According to r²SCAN, sodium beryllium fluoride (NaBe2F5) (C2/c) has a theoretical density of 3.06 g/cm³, a decomposition energy ΔEd (compound minus competing phases) of 88 meV atom⁻¹ and an energy of cohesion of 4.94 eV atom⁻¹. At the r2SCAN+rVV10 level, Na2(N3)Br (P2_1/c) shows a calculated minimum vertical gap between the valence and conduction bands of 4.60 eV. Measurements on Y2C (R-3m) at ambient pressure find a resistivity of 217 μΩ cm (polycrystal, 300 K). At the GGA-PBEsol level, diyttrium carbide (Y2C) (R-3m) (at 4.5 GPa) shows an electron-phonon resistivity at 300 K of 48 μΩ cm. According to r2SCAN+U, NaAlCrF6 (Pc) (remark: the magnetic order is undecided) has a highest magnetic moment on any atom of 3.16 μB, a net magnetization of 0.44 T and an energetic preference for ferromagnetism over the lowest-lying alternative ordering of 0.0 meV per magnetic atom. At the r2SCAN+U level, zinc manganese oxide (ZnMnO3) (R-3) shows a highest magnetic moment on any atom of 2.65 μB, a net magnetization of 0.72 T and an energetic preference for ferromagnetism over the lowest-lying alternative ordering of 5 meV per magnetic atom. At the GGA-PBE level, intermetallic Ho3Tl5 (Cmcm) shows an E_f of -0.3 eV atom⁻¹. According to spin-polarised G₀W₀@HSE06, iron chromium oxide (FeCrO3) (R-3) has a height of the lowest empty d state above the conduction band bottom from one-shot GW on top of HSE06 of 0.00 eV. According to r²SCAN, osmium disilicide (OsSi2) (C2/m) has a rigidity modulus of 148 GPa and a modulus of elasticity of 363 GPa. According to r²SCAN, Nb6Co7As7 (R3) has a theoretical density of 7.92 g/cm³, a decomposition energy ΔEd (compound minus competing phases) of 36 meV atom⁻¹, an energy of cohesion of 5.05 eV atom⁻¹ and a density of states at the Fermi energy of 0.73 per eV per atom. According to HSE (33% exact exchange) defect energies in mass action, 350 °C-annealed GaSb with an AlSb content of 40% and beryllium doping of 10^18.2 cm⁻³ (growth conditions: 400 °C, anion share 0.6, 10^−3 bar hydrogen) (remark: an upper limit) has a log₁₀(compensating charge density/cm⁻³) of 12. According to r²SCAN, hafnium manganese arsenide (HfMnAs2) (P6_3mc) has a highest magnetic moment on any atom of 4.11 μB, a net magnetization of 0.00 T, an abs(P(EF)) of 0.0 % and an energetic preference for ferromagnetism over the lowest-lying alternative ordering of -32 meV per magnetic atom. According to GGA-PBEsol, potassium lithium selenide (KLiSe) (P4/nmm) (+0.75% biaxial strain in the (110) plane) has a strain along the (110) plane normal of -0.367 %. At the r2SCAN+U+rVV10 level, thallium chromium chloride (Tl3CrCl5) (P4bm) shows a theoretical density of 5.50 g/cm³ and a decomposition energy ΔEd (compound minus competing phases) of 34 meV atom⁻¹. According to r²SCAN, ordered Mg0.6Zn0.4O (I4/mmm) has a Fröhlich αe of 1.48, a large-polaron binding energy Ep (electrons) of 116.5 meV, an ε∞ (polaron model input) of 3.68 and a static relative permittivity εs entering the polaron model of 14.1. According to r2SCAN+U, LiNiAsO4 (Imma) has a theoretical density of 5.03 g/cm³. At the r²SCAN level, Ca2Ni3Ge2 (Pmma) shows a net spin moment of 0.0 μB per atom. According to r²SCAN, Ti2NbB4 (Immm) has an average volume per atom of 10 A^3/atom. According to r2SCAN+rVV10, Cs3AuO (P63/mmc) has a theoretical density of 5.71 g/cm³, a decomposition energy ΔEd (compound minus competing phases) of -27 meV atom⁻¹ and an energy of cohesion of 2.67 eV atom⁻¹. According to GGA-PBEsol, intermetallic PtRu3 (P-6m2) has an in-plane ρλ product of 5.032 10⁻¹⁶ Ω m² and a ρ0 × λ (∥ c) of 11.91 10⁻¹⁶ Ω m². At the r²SCAN level, Na2PbSiO5 (P4/nmm) (metal: Na, role: anode) shows an average potential for sodium uptake down to 0.05 V of 0.95 V, a Na storage capacity down to 0.05 V of 575 mAh/g and a volume change on Na uptake down to 0.05 V of 155 %. According to GGA-PBE, lithium tungsten nitride (LiWN2) (P6_3/mmc) has an E_f of -0.5 eV atom⁻¹. Experimentally, CdCl2 (CdCl2 type, R-3m) at ambient pressure has a = 3.854 Å. Experimentally, CdCl2 (R-3m) at ambient pressure has a density of 4.05 g/cm³ (298 K). According to PBE+D3(BJ), CdCl2 (R-3m) (at 1.5 GPa) has an a-axis lattice constant of 3.822 Å, a c-axis length of 16.87 Å, a theoretical density of 4.277 g/cm³, an average nearest-neighbor distance of 2.638 Å, a shortest Cl–neighbor distance in the first coordination shell of 2.638 Å and a maximum first-shell bond length around chlorine of 2.638 Å. According to HSEsol, lithium thallium iodide (Li3TlI4) (I-42m) has a calculated bandgap energy of 4.0 eV. Measurements on LuPd3 (Pm-3m) find a volume of 16.35 Å³/atom (diffraction). At the GGA-PBE level, L12 LuPd3 shows an average volume per atom of 17 A^3/atom.